According to PBEsol, SnGeSi6 in P3m1 has a volume of 21.9 Å³ per atom.
According to SevenNet-0 (machine-learned potential), Pd2Co in Immm (+1.5% biaxial strain parallel to (001)) has a volume of 14.4 Å³ per atom.
At the r²SCAN level, In2Ga4O9 in P-1 shows a volume of 11.7 Å³ per atom.
At the r²SCAN+rVV10 level, PbBaO3 in C2/m shows a volume of 17.5 Å³ per atom. In the lab, it shows a volume of 15.47 Å³/atom (diffraction).